Simulation summary

- half-Heusler TiPdGe, -0.75% (110) biaxial strain: WC calculated minimum direct energy gap 1.435 eV
- YMgSn in P-62m: r2SCAN on-site magnetic moment m_Y 0.28 Bohr magnetons, on-site magnetic moment m_Mg 0.07 Bohr magnetons
- EuBi(PO4)2 in I-4m2: r2SCAN shifted to the HSE06 gap static refractive index n(0) 1.84, optical permittivity ε_opt 3.37, refractive index n (λ = 589 nm) 1.89, static electronic birefringence 0.106, optical birefringence at 589 nm 0.124, Abbe's number 13
- C13H14BrNO in P2_1: r2SCAN+rVV10 shifted to the HSE06 gap RI at 589 nm (along b) 1.61, n(589 nm) nearly ⊥ bc 1.81, refractive index at 6° from [001] at a wavelength of 589 nm 1.96
- Hf3Fe8Al in R3m: r2SCAN saturation magnetic polarisation J_s 1.04 T, spin polarization P at the Fermi energy 13 %
- LaMnGe in Pmmn, all spins aligned parallel: PBEsol lattice constant a 4.053 angstrom, b-axis length 4.065 angstrom, lattice parameter c 7.455 angstrom, mass per unit volume 7.205 g/cm³, mean nearest-neighbour (NN) spacing 2.658 angstrom
- B-tantalum pentoxide, +1% (001) biaxial strain: HSE06 calculated VBM–CBM gap 4.59 eV [observed: unstrained Ta2O5 (Amm2): band gap 4.0 eV (powder, diffuse reflectance)]
- CoPtO4 in P2_1/c: r2SCAN+U average Co Bader charge 1.63 e, average Pt Bader charge 1.88 e, average O Bader charge -0.88 e
- Pb5SnS5Te in P3m1, -1% (0001) biaxial strain: HSE06 calculated minimum direct energy gap 0.878 eV
- PdCu2Zn in P4/mmm: r2SCAN average Bader volume of Pd 16.1 Å³, average Bader volume of Cu 11.8 Å³, average Bader volume of Zn 11.3 Å³
- Na3Ni2RuO6 in C2/m: HSE06 magnitude of the largest Ru magnetic moment within atomic spheres 1.73 Bohr magnetons, magnitude of the largest Ni magnetic moment within atomic spheres 1.68 Bohr magnetons
- C15H8ClFO2 in P-1: r2SCAN+rVV10 C 2p electron count per atom (filled states) 2.7, VBM-referenced center of mass of the occupied C 2p partial DOS -5.02 eV, H 1s electron count per atom (filled states) 0.7, VBM-referenced center of mass of the occupied H 1s partial DOS -5.84 eV, O 2p electron count per atom (filled states) 4.5, VBM-referenced center of mass of the occupied O 2p partial DOS -4.31 eV
- Bi2TeS2 in R3m: HSE06+D3 ΔH_f -0.35 eV per atom
- chopinite Mg3(PO4)2 in P21/c: r2SCAN effective mass of holes at 8° to the bc-plane normal 3.3 m_0, hole effective mass m_h* at 8° from [001] 15 m_0, effective hole mass parallel to b 28 m_0
- Al4Si3O12 in I-42d: HSE06 atomic volume 9.3 A^3/atom
- Bi6ZnO7(PO4)2 in C2, vacancy on the Zn sublattice (V_{Zn}): r2SCAN with HSE06 band edges unpaired-spin count for q = +2 2, unpaired-spin count for q = +1 1, unpaired-spin count for q = 0 0.00, unpaired-spin count for q = -2 0.00
- C20H20N2O8Zn in P-1: r2SCAN+rVV10 effective hole mass at 26 degrees from the direction perpendicular to the a–c plane 21 m_0, m*_h (12° off [01−1]) 44 m_0
- Y2Br4ICl in Cm: r2SCAN+rVV10 atomic volume 35.3 A^3/atom
- Ba2CaPt4Bi3 in P-4m2: r2SCAN+rVV10 real part of the dielectric constant at a wavelength of 633 nm 1.3, imaginary permittivity ε″ at 633 nm 15
- Al3O3N in R-3m, interstitial N (N_{i}): r2SCAN with HSE06 band edges (remark: further charges may be stable) unpaired-spin count for q = +3 0.00, unpaired-spin count for q = +2 1, unpaired-spin count for q = +1 2, unpaired-spin count for q = 0 1, unpaired-spin count for q = -1 0.00, unpaired-spin count for q = -3 0.00
- Ca2CrNbO6 in P2_1/c, O(1s) photoemission peak: r2SCAN+U electron binding energy with the valence band edge E_v taken as zero 528.68 eV
- Cs2K3TlBr6 in C2/m: r2SCAN+rVV10 E_hull 32 meV/atom, cohesive energy per atom 3.10 eV per atom, mass per unit volume 3.79 g/cm³, heat of formation with spin-orbit effects included -1.787 eV per atom
- Gd2Cu2O2SeS in P4mm: r2SCAN average Bader volume of Gd 15.3 Å³, average Bader volume of Cu 12.8 Å³, average Bader volume of O 12.2 Å³, average Bader volume of Se 26.1 Å³, average Bader volume of S 22.0 Å³
- Cs2CeS2Cl2 in I4/mmm: r2SCAN+rVV10 E_hull 79 meV/atom, cohesive energy per atom 4.24 eV per atom, mass per unit volume 3.67 g/cm³